{"formula": "CaAl4", "sg": "I4/mmm", "xc": "ab initio molecular dynamics (r²SCAN, at a learned potential's melting point)", "enthalpy of fusion from ab initio molecular dynamics [kJ/mol]": 81.0, "volume change on melting [%]": 2.6, "mean atomic volume of the crystal at the computed melting point from first-principles molecular dynamics [A^3/atom]": 22.32, "density ρ in the molten state at the predicted melting temperature (ab initio MD) [g cm⁻³]": 2.15, "mean self-diffusion coefficient D of the liquid at the calculated melting temperature from ab initio molecular dynamics [10⁻⁵ cm²/s]": 1.9, "AIMD density of states at the Fermi level of the liquid at the calculated melting point [per eV and atom]": 0.45}
{"formula": "VPdAu6", "sg": "P4/mmm", "xc": "r²SCAN", "energy above hull (E_hull) [meV atom⁻¹]": 58, "cohesive energy of the solid [eV/atom]": 3.72, "DOS at EF [per eV per atom]": 0.58, "bare electronic specific heat coefficient γ [mJ/(mol K²)]": 10.96, "crystal density [g cm⁻³]": 16.39, "ΔHf (incl. SOC) [eV/atom]": -0.068}
{"formula": "SrSn4", "sg": "Cmcm", "xc": "r²SCAN", "energy above hull (E_hull) [meV atom⁻¹]": 69, "cohesive energy of the solid [eV/atom]": 3.26, "DOS at EF [per eV per atom]": 0.46, "bare electronic specific heat coefficient γ [mJ/(mol K²)]": 5.45, "crystal density [g cm⁻³]": 6.44, "ΔHf (incl. SOC) [eV/atom]": -0.293, "expt.": "Sommerfeld coefficient = 9.7 mJ/(mol K²) (roughly, from the low-temperature heat capacity, on a single crystal)"}
{"formula": "2H-niobium disulfide (NbS2)", "case": "ε_biax = +1.5% in the (0001) plane", "xc": "PBEsol+DMFT", "Sommerfeld coefficient γ [mJ/(mol K²)]": 8.709, "expt.": "unstrained NbS2 (2H, P63/mmc): Sommerfeld coefficient = 18 mJ/(mol K²) (approximate value)"}